Simulation summary

When Sr₂AgIn₂ (Amm2, #38) is calculated with r2SCAN, the EFG Vzz (Ag) is 13.9 ×10²¹ V/m² and the η of the EFG at Ag is 0.19. When Ba₃Ni₃Ga₈ (Immm, #71) is calculated with r2SCAN, the shortest Ni–Ga distance is 2.36 Å, the shortest Ba–Ni distance is 3.16 Å and the shortest Ba–Ga distance is 3.28 Å. When Ba₄Te₃S (P2/c, #13) is calculated with r2SCAN+rVV10, the second-order elastic constant C11 is 60.6 GPa, the second-order elastic constant C12 is 18.4 GPa, the second-order elastic constant C13 is 26.2 GPa, the second-order elastic constant C22 is 60.3 GPa, the second-order elastic constant C23 is 26.2 GPa and the second-order elastic constant C33 is 52.4 GPa. We ran r2SCAN with HSE06 band edges on a substitutional Li impurity at the Zn site in MgZn₂O₃ (Imm2, #44) (remark: further charges may be stable) and found that its acceptor ionization energy (0/-1) is 0.93 eV and its (0/-1) charge transition level below the CBM is 2.27 eV. We ran r2SCAN+rVV10 on the (101) NaInS₂ surface (I-42d, #122) and found that its surface energy is 0.59 J/m^2. When Ba₂TeS (P6₃/mmc, #194) (temp. 300 K) is calculated with r2SCAN+rVV10, the lattice thermal conductivity (κl) along [100] is 2.6 W m-1 K-1, the lattice thermal conductivity κl in the b direction is 2.6 W m-1 K-1 and the κL along c is 2.8 W m-1 K-1. We ran r2SCAN on BaPdIn2 (Cmcm) and found that its In 5p orbital occupancy per atom is 2.3 and its In 5p-band center vs. EF (occupied states) is -2.41 eV. We ran HSE06 on electron transport in TbBi (terbium monobismuthide) (Fm-3m, #225) and found that its peak thermoelectric power factor per relaxation time at 300 K is 0.98 ×10¹⁰ W/(m K² s), its peak thermoelectric power factor per relaxation time at 600 K is 3.8 ×10¹⁰ W/(m K² s) and its peak thermoelectric power factor per relaxation time at 900 K is 8.5 ×10¹⁰ W/(m K² s). We ran r2SCAN+rVV10 on the MoN(11-20) [P6₃mc]/MgTiO₃(01-12) [R-3] interface and found that its shortest film–substrate distance is 1.93 Å and its interface dipole Δ is 0.94 eV. When GeAsTe₃ (P-31m, #162) is calculated with r2SCAN+rVV10 shifted to the HSE06 gap, the calculated absorption threshold measured from the band-gap energy is 0.41 eV, the optical absorption edge at 10 μm⁻¹ (direct transitions only) is 1.41 eV, the direct-transition absorption coefficient α(589 nm) is 49 per μm and the photovoltaic efficiency limit of a 0.5 μm film from direct optical transitions is 16.8 %. We ran r2SCAN+U on Ta₂VO₆ (C2/m, #12) and found that its √⟨u_a²⟩ of Ta at 298 K is 0.060 Å, its root-mean-square displacement of tantalum atoms along b at 298 K is 0.053 Å, its rms displacement of Ta along c at 298 K is 0.063 Å, its √⟨u_a²⟩ of V at 298 K is 0.077 Å, its root-mean-square displacement of vanadium atoms along b at 298 K is 0.091 Å and its rms displacement of V along c at 298 K is 0.064 Å. When the Au(111) [Fm-3m]/PrNbO₄(22-1) [C2/c] interface is calculated with r2SCAN+rVV10 (remark: this method failed a lab check: work of separation), the ideal work of separation (W_sep) is 0.807 J/m^2. We ran r2SCAN+rVV10 with HSE06 band edges on a substitutional vanadium impurity at the Ba site in Ba₄SeS₃ (Cmmm, #65) (Wyckoff site 4j, x = 0, y = 0.25, z = 0.5, optimal growth conditions for forming the defect) and found that its formation energy in the +4 charge state with the Fermi level at the valence band maximum is -0.27 eV, its formation energy in the +3 charge state with the Fermi level at the valence band maximum is -0.57 eV, its formation energy in the +2 charge state with the Fermi level at the valence band maximum is -0.54 eV, its formation energy in the +1 charge state with the Fermi level at the valence band maximum is 0.40 eV and its formation energy in the 0 charge state with the Fermi level at the valence band maximum is 2.15 eV. We ran PBE on NaAsSe2 (Pbca) and found that its calculated direct gap Eg^dir is 1.23 eV. When NaAsSe2 (Pc) is measured, the band gap is 1.75 eV (powder, optical absorption edge). When Ti₃CoZn (P2₁/m, #11) is calculated with r2SCAN, the Ti 3d orbital occupancy per atom is 3.0, the Ti 3d-band center vs. EF (occupied states) is -1.59 eV, the Co 3d orbital occupancy per atom is 7.9, the Co 3d-band center vs. EF (occupied states) is -2.49 eV, the Zn 3d orbital occupancy per atom is 9.9 and the Zn 3d-band center vs. EF (occupied states) is -7.33 eV. We ran r2SCAN+rVV10 with HSE06 band edges on Pm-3m TbMg(111) on R-3c ScBO3(10-11) (remark: this method failed a lab check: a barrier's change between two metals on one substrate; 4f levels left out) and found that its n-type barrier height is 0.84 eV and its p-type barrier height is 5.48 eV.